Measured properties

formula & method & unit-cell volume [Å³] \\
\hline
Tl4CdI6 (P4/mnc, Z = 2, diffraction) & experiment & 816.7 \\
Re2C (P63/mmc, Z = 2, powder XRD) & experiment & 68.98 \\
EuZn2Si2 (I4/mmm, Z = 2, single crystal, single-crystal X-ray diffraction) & experiment & 188.7 \\
Co2ZrSn (Fm-3m, 16 atoms per cell) & experiment & 244 \\
TbHSO5 (P21/c, Z = 8, 100 K, diffraction) & experiment & 712.7 \\
Pd17Se15 (palladseite, Pm-3m, Z = 2, natural mineral) & experiment & 1203 \\
CH3N4ClO4 (P21/c, 52 atoms per cell, 200 K, diffraction) & experiment & 560.3 \\
KDyH2C2SO9 (P21/c, Z = 4, 273 K, diffraction) & experiment & 785.3 \\
OsSe2 (Pa-3, 12 atoms per cell, diffraction) & experiment & 208.5 \\
MgAg (Pm-3m, 2 atoms per cell, diffraction) & experiment & 36.31 \\
Ba3Ir(CN)3 (P63/m, Z = 2, 293 K, neutron powder diffraction) & experiment & 426.8 \\
BaGaB4H3O10 (P-1, Z = 2, 296 K, diffraction) & experiment & 410 \\
BiRhSe (P213, Z = 4) & experiment & 248 \\
KGaCuF6 (P21/c, Z = 4, diffraction) & experiment & 486.8 \\
Sc (α, P63/mmc, 2 atoms per cell, 298 K) & experiment & 49.95 \\
CeGa2 (AlB2 type (C32), P6/mmm, Z = 1) & experiment & 69.5 \\
Be (β, bcc, Im-3m, 2 atoms per cell, 1527 K) & experiment & 16.5 \\
BiFeO3 (R3c, R3c, hexagonal axes, Z = 6, ceramic, 298 K, XRD Rietveld refinement) & experiment & 372.9 \\
TbO2 (Fm-3m, 12 atoms per cell, diffraction) & experiment & 142.2 \\
Cs2Hg2H2I4Br2O (Pc, 26 atoms per cell, 296 K, diffraction) & experiment & 891.8 \\
Eu4Br6O (P63mc, Z = 2, diffraction) & experiment & 627.1 \\
Cu2Sb (Cu2Sb type, P4/nmm, 6 atoms per cell) & experiment & 97.6 \\
H20C8N2O9 (C2/c, 156 atoms per cell, 86 K, diffraction) & experiment & 1420 \\
ErFeO3 (orthorhombic distorted perovskite, Pnma, 20 atoms per cell, Pbnm setting, diffraction) & experiment & 222 \\
Ca6Cu2Sn7 (C2/m, Z = 2, 293 K, diffraction) & experiment & 803.4 \\
CuDy3SnSe7 (hexagonal, P63, Z = 2) & experiment & 567.7 \\
YbNi2Sn (MnCu2Al type, Fm-3m, 16 atoms per cell) & experiment & 256.7 \\
Mg3Sb2 (trigonal A-type rare earth oxide structure, P-3m1, Z = 1, powder XRD) & experiment & 130.2 \\
SbH6N2F5 (Pnma, 56 atoms per cell, 293 K, diffraction) & experiment & 512.2 \\
CaSi2NiO6 (C2/c, 40 atoms per cell, diffraction) & experiment & 435.5 \\
La4Ge3 (Th3P4 type, I-43d, Z = 4) & experiment & 819 \\
UPSe (ZrSiS type, P4/nmm, Z = 2) & experiment & 127.8 \\